DFT results

Compound; Symmetry; Method; Remark; Result; expt.
Ba₂TeBr₂; P3̄m1; r2SCAN+rVV10; -; "energy above hull 32 meV/atom; cohesive energy 4.33 eV/atom; density 4.70 g/cm³; formation energy with spin-orbit coupling -2.342 eV/atom"; -
OsYLi₄O₆; C2; r2SCAN meta-GGA; -; "energy above hull 35 meV/atom; cohesive energy 5.19 eV/atom; density 5.40 g/cm³; formation energy with spin-orbit coupling -2.228 eV/atom"; -
Li₂K₂SeS; P4mm; r2SCAN meta-GGA; -; "energy above hull 6 meV/atom; cohesive energy 3.14 eV/atom; density 2.45 g/cm³"; -
ScVO₈Se₂; P2₁/c; r2SCAN meta-GGA; -; "energy above hull 7 meV/atom; cohesive energy 4.99 eV/atom; density 3.60 g/cm³"; density = 3.938 g/cm³ (α, calculated from X-ray cell)
C₉H₉N₃O₅; P2₁; r2SCAN+rVV10; -; "energy above hull 440 meV/atom; cohesive energy 4.77 eV/atom; density 1.68 g/cm³"; -
Rb2Pt(OH)6; R-3; r2SCAN meta-GGA; -; "energy above hull 0.0 meV/atom; cohesive energy 3.75 eV/atom; density 4.71 g/cm³; formation energy with spin-orbit coupling -1.204 eV/atom"; -
As2Se2S; P-1; r2SCAN+rVV10; -; "energy above hull 97 meV/atom; cohesive energy 2.98 eV/atom; density 4.26 g/cm³"; -
Ga₄GeSb₂Se; I4̄2m; r2SCAN+rVV10; -; "energy above hull 27 meV/atom; cohesive energy 3.31 eV/atom; density 5.39 g/cm³; formation energy with spin-orbit coupling -0.245 eV/atom"; -
Fe₄Y₃GdO₁₂; Pm; r2SCAN+U; -; "energy above hull 1 meV/atom; density 6.14 g/cm³"; -
Ag2Cr3SbS8; R-3m; r2SCAN meta-GGA; -; "energy above hull 0.0 meV/atom; cohesive energy 3.72 eV/atom; density 4.53 g/cm³; formation energy with spin-orbit coupling -0.694 eV/atom"; -
PtHo₇I₁₂; R3̄; r2SCAN+rVV10; 4f levels left out; "energy above hull 7 meV/atom; density 6.68 g/cm³; net moment without 4f moments 0.00 μB per formula unit; formation energy with spin-orbit coupling -1.469 eV/atom"; density = 6.452 g/cm³ (single crystal, 293 K, X-ray density, single-crystal X-ray diffraction)
Mo₂MnBa₃O₉; C2; r2SCAN+U; -; "energy above hull 11 meV/atom; density 6.43 g/cm³"; -
C11H6ClO3P; P-1; r2SCAN+rVV10; -; "energy above hull 249 meV/atom; cohesive energy 5.41 eV/atom; density 1.74 g/cm³"; -
NaFr₂SbCl₆; Fm3̄m; r2SCAN+rVV10; -; "energy above hull 0.0 meV/atom; density 4.31 g/cm³; formation energy with spin-orbit coupling -1.844 eV/atom"; -
IrSrO₃; P1̄; r2SCAN meta-GGA; -; "energy above hull 38 meV/atom; cohesive energy 5.30 eV/atom; density 8.62 g/cm³"; -
Ba₂Te₃O₈; C2/c; r2SCAN+rVV10; -; "energy above hull 96 meV/atom; cohesive energy 4.52 eV/atom; density 4.14 g/cm³; formation energy with spin-orbit coupling -1.831 eV/atom"; -
TiNa₂RbF₆; Pnnm; r2SCAN+U; -; "energy above hull 56 meV/atom; density 3.20 g/cm³"; -
Bi₂WO₆ (BWO); P4₂/mnm; r2SCAN meta-GGA; -; "energy above hull 128 meV/atom; cohesive energy 5.00 eV/atom; density 8.83 g/cm³; formation energy with spin-orbit coupling -1.595 eV/atom"; Bi2WO6 (Pca21): density = 9.5 g/cm³, formation enthalpy = -1441 kJ/mol (oxide-melt solution calorimetry)
VOF₃ (vanadyl trifluoride); P2₁2₁2₁; r2SCAN+rVV10; -; "energy above hull 6 meV/atom; cohesive energy 4.97 eV/atom; density 3.53 g/cm³"; VOF3 (phase not stated): density = 2.459 g/cm³ (293 K, pycnometry)
Mo₂NiTlO₈; P3̄m1; r2SCAN+U; -; "energy above hull 94 meV/atom; density 5.24 g/cm³; formation energy with spin-orbit coupling -1.575 eV/atom"; -
Bi₃PbMg₅Li₃; R3m; r2SCAN+rVV10; -; "energy above hull 6 meV/atom; cohesive energy 2.49 eV/atom; density 5.22 g/cm³; formation energy with spin-orbit coupling -0.414 eV/atom"; -
Rb2Na2P2Se6; C2/m; r2SCAN+rVV10; -; "energy above hull 14 meV/atom; cohesive energy 3.17 eV/atom; density 3.49 g/cm³"; -
InCa₂LiGe₂; Pnma; r2SCAN meta-GGA; -; "energy above hull 0.0 meV/atom; cohesive energy 3.33 eV/atom; density 4.28 g/cm³"; -
CsMnScSe3; Cmcm; r2SCAN+rVV10; -; "energy above hull 10 meV/atom; cohesive energy 4.35 eV/atom; density 4.65 g/cm³"; -
K3TlPa2Se6; C2/m; r2SCAN+rVV10; -; "energy above hull 35 meV/atom; cohesive energy 4.40 eV/atom; density 5.58 g/cm³; formation energy with spin-orbit coupling -1.468 eV/atom"; -
SrOs2F11; I4/mcm; r2SCAN meta-GGA; -; "energy above hull 0.0 meV/atom; cohesive energy 4.41 eV/atom; density 5.16 g/cm³; formation energy with spin-orbit coupling -2.444 eV/atom"; -
ZnTlAsO₄; P2₁; r2SCAN meta-GGA; -; "energy above hull 0.0 meV/atom; cohesive energy 3.97 eV/atom; density 6.02 g/cm³; formation energy with spin-orbit coupling -1.403 eV/atom"; -
WVZn₂O₆; P2₁/c; r2SCAN+U; -; "energy above hull 90 meV/atom; density 7.43 g/cm³"; -
Gd₃Fe₄CmO₁₂; Pm; r2SCAN+U; -; "energy above hull 1 meV/atom; density 8.10 g/cm³; net moment 0.00 μB per formula unit; formation energy with spin-orbit coupling -2.786 eV/atom"; -
LaCu2PuO2Te2; P4mm; r2SCAN meta-GGA; -; "energy above hull 32 meV/atom; cohesive energy 5.08 eV/atom; density 8.27 g/cm³; formation energy with spin-orbit coupling -1.935 eV/atom"; -
PbCsAsBr₆; P312; r2SCAN+rVV10; -; "energy above hull 99 meV/atom; cohesive energy 2.73 eV/atom; density 4.07 g/cm³; formation energy with spin-orbit coupling -0.934 eV/atom"; -
ScErS₃; Pnma; r2SCAN meta-GGA; 4f levels left out; "energy above hull 16 meV/atom; density 4.89 g/cm³"; -